compound & space group & case & functional & remark & result & experimental value \\
\hline
nickel indium oxide NiIn$_2$O$_5$ & P$\bar{1}$, triclinic & - & r²SCAN+U & - & atomic volume 11.7 Å3/atom & - \\
silver aluminum selenide (AgAlSe$_2$) & P3m1, trigonal & - & HSE & - & calculated lowest direct bandgap 2.009 eV & AgAlSe2 (I-42d): band gap 2.5 eV \\
calcium lanthanum iridium oxide CaLa$_2$IrO$_6$ & P2$_1$/m, monoclinic & - & r²SCAN & - & atomic volume 14.9 Å3/atom & - \\
copper(I) phosphide (Cu$_3$P) & P6$_3$/mmc, hexagonal & - & DFT-LDA & - & atomic volume 11.9 Å3/atom & Cu3P (P63cm): volume 12.48 Å³/atom (diffraction) \\
mercury phosphide HgP$_2$ & Pna2$_1$, orthorhombic & (100) face, terminated by Hg over P, from the bulk band edges & r²SCAN & - & CBM depth below vacuum 3.49 eV & - \\
a-La$_{40}$O$_{60}$ (at.%) & - & La-site In, average over sites & HSE & this method missed its lab check; a learned potential made the glass & unrelaxed charge transition level from E$_{VBM}$, +1 → 0 in the +1 geometry 2.29 eV; vertical charge transition level below the CBM, charge +1 to 0 2.42 eV; unrelaxed charge transition level from E$_{VBM}$, -1 → 0 in the -1 geometry 1.79 eV; vertical charge transition level below the CBM, charge -1 to 0 2.94 eV; unrelaxed charge transition level from E$_{VBM}$, -1 → -2 in the -1 geometry 4.13 eV; vertical charge transition level below the CBM, charge -1 to -2 0.60 eV & - \\
wurtz-kesterite Ag$_2$FeSiS$_4$ & - & - & r²SCAN & - & E above hull 6 meV atom⁻¹; cohesive energy per atom 3.86 eV atom⁻¹; mass per unit volume 4.26 g/cc & Ag2FeSiS4 (monoclinic): density 4.242 g/cm³ (single crystal, calculated from X-ray cell) \\
FeSi-type ZrSb & - & - & r²SCAN & - & temperature coefficient of resistivity at 300 K 0.36 % per K; ρ(77 K) 3.6 uOhm cm; 8 nm wire resistivity at 300 K along the best of three axes 44 uOhm cm; electronic mean free path λ at T = 300 K weighted by contribution to the current 8.6 nm; Drude lifetime τ$_D$ at T = 300 K 14 fs; κ$_{el}$ at 300 K from the Wiedemann–Franz relation 32 W m-1 K-1 & - \\
titanium vanadium oxide TiV$_3$O$_9$ & C2/c, monoclinic & - & r²SCAN & - & magnetisation μ$_{0M}$ 0.058 T; degree of spin polarisation at the Fermi energy 97 % & - \\
barium vanadium oxide Ba$_3$V$_4$O$_{13}$ & C2/c, monoclinic & - & r²SCAN & - & ε(0) 9.7 & static permittivity 9.6 (polycrystal, microwave dielectric measurement) \\
C$_{16}$H$_{13}$NO$_6$W & P$\bar{1}$, triclinic & - & r²SCAN+rVV10 & - & atomic volume 10.5 Å3/atom & - \\
beta-gallium oxide & C2/m, monoclinic & Ga-site Be adjacent to Ga-site Be & HSE & the host may rearrange around Be_Ga–Be_Ga(+2); the host may rearrange around Be_Ga–Be_Ga(+1) & (2+/+) double donor level above the valence band 0.47 eV; (2+/+) double donor level below the conduction band 3.71 eV & - \\
Ba3Ta2MoO9 & P-3m1 & - & r²SCAN+U & - & mean phonon frequency 301 1/cm; Debye temp. (from avg. phonon frequency) 577 K; width of the largest phonon bandgap 80 1/cm; ZPVE 55.9 meV atom⁻¹; specific isochoric heat capacity c$_v$ at T = 298 K 0.302 J/g·K & - \\
Hg$_2$GeO$_4$ & Fddd, orthorhombic & Ge-site Al & HSE & further charges may be stable & (0/-) acceptor level above the valence band 0.55 eV; (0/-) acceptor level below the conduction band 1.73 eV & - \\
Na$_2$ZnCl$_2$F$_2$ & C2/m, monoclinic & - & r²SCAN & - & electron density-of-states effective mass 0.45 m_0; conduction band effective density of states N$_c$ at 300 K 7.7e+18 per cm³; ΔE to next CB 3.16 eV; hole effective mass 1.5 m_0; hole DOS effective mass 2.9 m_0; effective valence band density of states (300 K) 1.2e+20 per cm³ & - \\
SiBr4 & I-43m & at 2 GPa & r²SCAN+D3(BJ) & - & hole effective mass (harmonic mean over directions) 1.110 m_0 & - \\